Simulation summary

As measured, TiTe (P63/mmc) at ambient pressure has a volume of 20.34 Å³/atom (diffraction). With DFT-HSE06, we obtain for NiAs-type titanium monotelluride (at a pressure of 3 GPa) a volume of 20.0 Å³ per atom.

With DFT-r2SCAN, we obtain for MgNiRh2 (space group P4/mmm) a unscreened plasma energy of free electrons of 4.60 eV, a lowest plasmon of 15.95 eV, a plasmonic quality −ε1/ε2 at 633 nm of 0.66, a sunlight absorbed by an opaque piece of 28 %, a daylight through a 10 nm film of 22 % and a width of hyperbolic range of 0.00 eV.

With PET-OMat-S (machine-learned potential), we obtain for Ti3In2 (space group R-3m) a volume of 19.1 Å³ per atom.

With EAM (force field), we obtain for MoPt3 (space group Pmmm) a lowest optical phonon at the zone centre (negative if imaginary) of 50.06 cm⁻¹.

With r2SCAN+rVV10, we obtain for AsSeS (space group C2/m) a calculated band gap of 0.34 eV.

With DFT (LDA), we obtain for LiF2H (space group R-3m) (under biaxial strain of +4.5% in the (11-20) plane) an energy relative to the unstrained cell of 14.73 meV/atom and a mean in-plane stress, positive in tension of 6.875 GPa.

Calculations on TiVO4 (space group I-4m2) (under biaxial strain of +0.75% in the (001) plane) with DFT-r2SCAN yield a volume of 11.1 Å³ per atom.

Calculations on a S-for-N substitution (S_N) in Hf2N2Se (space group P63/mmc) with DFT-HSE06 yield a transition level above valence band (+1/0) of 1.46 eV and a transition level below conduction band (+1/0) of 0.01 eV.

Calculations on BaSc4Si5O17 (space group P21/m) with r2SCAN shifted to the HSE06 gap yield a refractive index at 589 nm (along b) of 1.75, a refractive index at 589 nm (at 9° from c) of 1.77 and a refractive index at 589 nm (nearly perpendicular to the bc plane) of 1.78.

Calculations on amorphous Al52Hf24Zr16Ti8 oxide with r2SCAN+rVV10 (remark: a learned potential made the glass) yield a mean Born charge (Al) of 2.95 e, a mean Born charge (Hf) of 4.78 e, a mean Born charge (O) of -2.19 e, a mean Born charge (Ti) of 4.46 e and a mean Born charge (Zr) of 4.83 e.

Calculations on CoV2O6 (space group C2/c) with r2SCAN+U yield a field gradient Vzz (Co) of 7.69 ×10²¹ V/m², a field gradient's asymmetry (Co) of 0.83, a quadrupole coupling size (Co) of 78.1 MHz, a highest NQR line (Co) of 15.5 MHz, a field gradient Vzz (V) of -3.84 ×10²¹ V/m² and a field gradient's asymmetry (V) of 0.31.

With r2SCAN+rVV10, we obtain for the monoclinic Ga2S3(010)/rhombohedral AgScO2(11-20) interface a shortest distance across of 1.87 Å.

With DFT-r2SCAN, we obtain for Nb3Mo2 (space group I4/mmm) a magnetic moment of 0.00 μB per atom.

With DFT-r2SCAN, we obtain for BaAu4In2 (space group I4/mcm) a states at Fermi level with spin-orbit coupling of 0.43 per eV per atom.

With DFT-r2SCAN, we obtain for K2SrSnTe4 (space group I-42m) (+0.75% uniaxial strain parallel to [100]) a lowest optical phonon at the zone centre (negative if imaginary) of 49.35 cm⁻¹, a mean electronic relative permittivity of 5.892 and a long-wavelength refractive index (mean over directions) of 2.427.

With DFT-r2SCAN, we obtain for Ba3Au4Ga2 (space group C2/m) a reflectance (450 nm) of 44 %, a reflectance (550 nm) of 57 %, a reflectance (633 nm) of 61 % and a reflectance (650 nm) of 61 %.

With PBE0, we obtain for Ca on Zr's site next to Mg on Zr's site in monoclinic ZrO2 (space group P21/c) (remark: the host may rearrange around Ca_Zr–Mg_Zr(-1)) a binding energy (positive if they attract) (Ca_Zr(-1) + Mg_Zr(0) → Ca_Zr–Mg_Zr(-1)) of 1.24 eV.

Calculations on EuScAs (space group I4/mmm) with DFT-r2SCAN yield a mean Bader basin volume (Eu) of 23.2 Å³, a mean Bader basin volume (Sc) of 16.3 Å³ and a mean Bader basin volume (As) of 34.1 Å³.

When BaMoO3 (cubic perovskite, Pm-3m) is measured, the density is 7.08 g/cm³ (theoretical density). With r2SCAN+U, we obtain for BaMoO3 (space group C2221) an energy above hull of 73 meV/atom and a density of 6.48 g/cm³.

With EAM (force field), we obtain for ZrMo7 (space group P4/mmm) (remark: without LO-TO splitting) a highest zone-center phonon of 285 cm⁻¹.

With DFT-PBEsol, we obtain for Sc4Si3GeO14 (space group R-3m) a volume of 9.4 Å³ per atom.

Calculations on RbSnAlF6 (space group P1) (on the lattice of CsSnAlF6) with DFT-PBEsol (remark: without LO-TO splitting) yield a highest zone-center phonon of 595 cm⁻¹.

Calculations on DyPt2Ge2 (space group I4/mmm) with DFT-r2SCAN yield a formation energy of -0.86 eV per atom.

With rVV10+SOC, we obtain for CuBrCl (space group P21/m) (lattice parameters set to AgBrCl values) a density of states within about 0.2 eV of the Fermi level of 0.585 states/eV per atom, a largest spin moment on one atom of 0.375 μB and a largest orbital moment on one atom, in size of 0.018 μB.

Calculations on Ni2C (space group R-3m) with DFT-r2SCAN yield a density of 7.67 g/cm³, an energy above competing phases of 215 meV/atom, a cohesive energy of 5.42 eV/atom and a states at Fermi level of 0.72 per eV per atom.

Calculations on the CaLa2HfO6(010) surface (space group P21/c) (11.9-Å-thick slab) with DFT-HSE06 yield a calculated band gap of 4.52 eV.

With r2SCAN with HSE06 band edges, we obtain for a vacancy on the F sublattice (V_F) in rutile zinc fluoride (under the most favorable growth conditions for the defect) a formation energy with Fermi level at valence band top (charge +1) of -3.37 eV, a formation energy with Fermi level at valence band top (charge 0) of 1.87 eV and a formation energy with Fermi level at valence band top (charge -1) of 6.35 eV.

Calculations on the TiCu2(10-10) surface (space group P6/mmm) (10.9-Å-thick slab) with DFT-r2SCAN yield a calculated band gap of 0.00 eV.

With DFT-r2SCAN, we obtain for Zr5Pb3Te (space group P63/mcm) a shear modulus of 57 GPa and a Young's modulus of 144 GPa.

Calculations on Y3Sc3RuBi2 (space group P-62m) with r2SCAN+rVV10 yield a states at the Fermi level of 0.78 per eV per atom.

With DFT-r2SCAN, we obtain for C8H6N2S6 (space group P21/c) (at a pressure of 1 GPa) a hole mass (harmonic mean over directions) of 0.985 m_e.

Calculations on an In-for-Fe substitution (In_Fe) in MnFe2Si (space group Fm-3m) (12.5% In substitution) with PBEsol+DMFT yield a largest lasting moment of a d shell in the paramagnet of 2.884 μB and a largest instantaneous moment of a d shell of 3.173 μB.